Researchers measured CsCaCl3 (perovskite, Pm-3m, Z = 1) and found that its conventional cell volume is 157.1 Å³. When C5H8P6O4N6Cl8 (P-1, 74 atoms per cell, 120 K, diffraction) is measured, the conventional cell volume is 1135 Å³. When LuVO4 (I41/amd, Z = 4, powder XRD at ambient conditions) is measured, the conventional cell volume is 307.3 Å³. When CeAl2 (MgCu2 type (C15 Laves), Fd-3m, 24 atoms per cell, powder, X-ray diffraction) is measured, the conventional cell volume is 522.6 Å³. When Ca5Si3 (I4/mcm, 32 atoms per cell) is measured, the conventional cell volume is 868.1 Å³. Researchers measured H4C6IClO (P21/c, 52 atoms per cell, 296 K, diffraction) and found that its conventional cell volume is 739.9 Å³. Researchers measured Gd2Sn2O7 (pyrochlore, Fd-3m, Z = 8) and found that its conventional cell volume is 1144 Å³. When CaCu3V4O12 (Im-3, Z = 2, polycrystal) is measured, the conventional cell volume is 386 Å³. Researchers measured LaPt2 (alloy, Fd-3m, 24 atoms per cell) and found that its conventional cell volume is 466.4 Å³. When PbO (litharge (tetragonal, B10), P4/nmm, 4 atoms per cell) is measured, the conventional cell volume is 79.22 Å³. Researchers measured Mn3Fe2Si3 (P63/mcm, Z = 2, 300 K, time-of-flight neutron powder diffraction) and found that its conventional cell volume is 194.3 Å³. When NaMn7O12 (Im-3, 40 atoms per cell, experimental cell quoted from J. Solid State Chem. 6) is measured, the conventional cell volume is 389.6 Å³. Researchers measured NH4H2PO4 (tetragonal KDP type, I-42d, 48 atoms per cell, 298 K) and found that its conventional cell volume is 426.6 Å³. Researchers measured Ba3FeRu2O9 (6H perovskite, P63/mmc, Z = 2) and found that its conventional cell volume is 399.2 Å³. When Eu5Pb3 (I4/mcm, Z = 4, diffraction) is measured, the conventional cell volume is 1080 Å³. Researchers measured K2SrNi(NO2)6 (Fm-3, Z = 4) and found that its conventional cell volume is 1154 Å³. When C2H3O2 (P21/c, 28 atoms per cell, 180 K, diffraction) is measured, the conventional cell volume is 242.8 Å³. Researchers measured ThN (NaCl type, Fm-3m, 8 atoms per cell, 298 K, melted in 1.5 atm N2, purest sample, Debye-Scherrer X-ray diffraction) and found that its conventional cell volume is 137.3 Å³. When Sm4I6O (P63mc, 22 atoms per cell, 293 K, diffraction) is measured, the conventional cell volume is 759.7 Å³. When Rb2PdCl4 (P4/mmm, 7 atoms per cell, quoted from Marchée and van Rosmalen) is measured, the conventional cell volume is 226.7 Å³. Researchers measured BN (r-BN, R3m, hexagonal axes, Z = 3) and found that its conventional cell volume is 54.35 Å³. Researchers measured NbB2 (AlB2-type hexagonal, P6/mmm, 3 atoms per cell, ceramic, X-ray diffraction) and found that its conventional cell volume is 27.38 Å³. When Zn2H3C2SN3O5 (Pnma, Z = 4, 90 K, diffraction) is measured, the conventional cell volume is 687.2 Å³. Researchers measured MoSi2 (C11b (MoSi2 type), I4/mmm, Z = 2) and found that its conventional cell volume is 81.3 Å³.